Simulation summary

Calculations on Sr2Ag2Ge in C2/c, #15 with r2SCAN meta-GGA yield a modulus of elasticity in shear of 18.6 GPa, an E-modulus of 49.2 GPa, a Poisson's ratio of 0.32, a D_calc of 5.97 g/cm^3, a K of 46.4 GPa and a universal anisotropy index A^U of 0.74.
Calculations on an orthorhombic PtO2(010)/orthorhombic YBO3(100) junction with r²SCAN+rVV10 yield a work of separation of 1.41 J/m², a shortest interatomic distance across the interface of 2.07 Å and an interfacial dipole shift of 2.48 eV.
With a learned potential, we obtain for amorphous Si80Mg20 oxynitride with 39% N a mass density ρm of 2.692 g/cm^3, a number of atoms per unit volume of 80.843 atoms/nm³ and an average cation coordination of 4.143.
With r²SCAN with HSE06 band edges, we obtain for Tm on Ba's site in BaAl4O7 in Pmn21 (remark: further charges may be stable) a luminescence band width at 300 K for capture of a hole by the defect with charge 0 of 0.63 eV.
Calculations on Rb4PbO4 in P-1, #2 with r²SCAN+SOC yield a valence-band spin splitting of 0.00 meV, a coefficient α of the SOC-induced valence-band spin splitting of 0.00 eV Å, a magnitude of the conduction-band spin splitting of 0.00 meV and a conduction-band spin-splitting coefficient α of 0.00 eV Å.
With r2SCAN meta-GGA, we obtain for shandite-type Ni3Tl2S2 a ρλ product along the least favorable axis of 30.4 ×10⁻¹⁶ Ω m² and a spin polarization P of the electric current of 13 %.
Calculations on conduction electrons in CdInPSe in R3m, #160 with HSE06+SOC yield a Seebeck coefficient at 300 K and a carrier concentration of 1e+18 cm⁻³ of -197 μV/K and a Seebeck coefficient at 300 K and a carrier concentration of 1e+19 cm⁻³ of -64 μV/K.
With r²SCAN, harmonic, we obtain for CaIrO3 in Cmcm, #63 a phonon cutoff frequency from r2SCAN of 675 1/cm, a lowest r2SCAN phonon frequency at zone-boundary points q = G/2 (negative if imaginary) of 59 1/cm, a high-to-low edge ratio of the lowest-lying vibrational band gap at the r2SCAN level (1 if no gap opens) of 1.06 and a volumetric lattice heat capacity CV/V at 298 K from r2SCAN harmonic phonons of 2.83 MJ/(m³·K).
Calculations on a neutral Tb vacancy in Tb2Pd2Pb in P4/mbm (Tb-rich) with r2SCAN meta-GGA yield an E_form of 3.2 eV.
With r2SCAN meta-GGA, we obtain for Ba3Lu2O5Se in P4/mmm, #123 an E above hull of 0.0 meV atom⁻¹, an energy of cohesion of 6.08 eV atom⁻¹ and a D_calc of 7.10 g/cm^3.
With r²SCAN+SOC, we obtain for Na2SeF6 in P-31m, #162 a r2SCAN Eg w/ SOC of 4.65 eV.
Calculations on SbGaO2S in P4mm, #99 with PBEsol+D3(BJ) yield a hole effective mass mh* harmonically averaged over directions of 0.530 m₀.
With r²SCAN shifted to the HSE06 gap, we obtain for garnet-type Sr3Y2Ge3O12 a refractive index extrapolated to infinite wavelength of 1.78, an electronic contribution to the dielectric constant of 3.18, a refractive index at 589 nm of 1.81, an Abbe value of 51, a direct absorption edge (α = 1 μm⁻¹) of 5.26 eV and a theoretical E_onset − Eg of 0.21 eV.
Calculations on Hf2NbTe2 in I4/mmm, #139 with vdW-DF3-opt2 yield a D_calc of 9.90 g/cm^3, a ΔE vs. competing phases of -27 meV atom⁻¹ and a density of states at the Fermi level of 0.45 per eV per atom.
Calculations on Li2RuO3 in C2/m with r2SCAN meta-GGA yield an incompressibility of 130 GPa.
With r2SCAN meta-GGA, we obtain for MgCN2 in R-3m, #166 (uniaxial [11-20] strain of -2%) (remark: doubtful) a κL,c(300 K) of 32.07 W m⁻¹ K⁻¹.
With r²SCAN+U, we obtain for KGaPu2Cl8 in P2/m, #10 an atomic volume of 33 A^3/atom.
Calculations on Cs2RbKV2O7 in C2/m, #12 with HSE06 hybrid DFT yield a theoretical band gap of 5.1 eV.
Calculations on BaFe2As2 in I4/mmm, #139 with r2SCAN meta-GGA (remark: without LO-TO splitting) yield a highest phonon wavenumber at q = 0 (without LO–TO splitting) of 262 1/cm. As measured, BaFe2As2 (I4/mmm) has a highest zone-centre phonon of 260 cm⁻¹ (ThCr2Si2-type, single crystal, Raman scattering).
With r2SCAN meta-GGA, we obtain for La7Ni16 in I-42m, #121 an electrical resistivity along the a axis at 300 K of 160 uOhm cm and an electrical resistivity along the c axis at 300 K of 170 uOhm cm.
Calculations on BaFe2O(BO3)2 in R32, #155 with HSE06 hybrid DFT yield an electronic contribution to the dielectric constant of 2.88, an index of refraction of 1.70, a Δn of 0.060, a sub-bandgap reflectance of 0.067 and an electronic part of the polarisability (αel) of 17.9 Å³ per formula unit.
Calculations on Zr4ZnCdN in P-1, #2 (constrained to the Zr4ZnCdO lattice) with r2SCAN meta-GGA yield an average nearest-neighbor distance of 2.356 Å and an average nearest-neighbor distance at the 6-coordinate N site of 2.261 Å.
Calculations on CdMg2STe2 in C222, #21 with DFT (PBEsol) (remark: without LO-TO splitting) yield a highest phonon wavenumber at q = 0 (without LO–TO splitting) of 300 1/cm.
With r2SCAN meta-GGA, we obtain for ZnNbF6 in C2/m, #12 an effective hole mass along a direction tilted 7° from the normal to the b–c plane of 14 m₀, an effective mass of holes in the b direction of 19 m₀ and an effective mass of holes at 7° to the c-axis of 30 m₀.
With r2SCAN meta-GGA, we obtain for a MoO3(11-23) slab in R3, #146 an E_surf of 0.5 J/m².
With r2SCAN meta-GGA, we obtain for the (11-1) surface of baddeleyite-type NbON in P21/c an E_surf of 1.3 J/m².
Calculations on NiSiS3 in C2/m, #12 with rev-vdW-DF2 (remark: doubtful: it includes the strain energy of another functional's geometry) yield a formation energy of -0.6 eV atom⁻¹.
Calculations on Mg3PtAl3Si2 in P-62m with r2SCAN meta-GGA yield an atomic volume of 17 A^3/atom.
With PBEsol+SOC, we obtain for CoCu2 in C2/m, #12 (constrained to the IrCu2 lattice) a net magnetization of 0.6 μB/atom.
With HSE06 hybrid DFT, we obtain for a statistically disordered mixed crystal of CuGaSe1.25S0.75 in I-42d, #122 a theoretical Eg (with SOC) of 1.59 eV and a theoretical band-gap bowing of 0.15 eV.
With r²SCAN+rVV10, we obtain for NiSnBi in R-3m, #166 an EFG tensor eigenvalue Vzz for Bi of 22.3 ×10²¹ V/m², a η of the EFG at Bi of 0.00, an absolute value of eQV_zz/h at the bismuth nucleus of 228 MHz and a highest pure quadrupole resonance frequency of bismuth of 38.0 MHz.
Calculations on CuCdNp2O8 in Cmmm, #65 with r2SCAN meta-GGA yield an average electron effective mass of 2.80 m₀.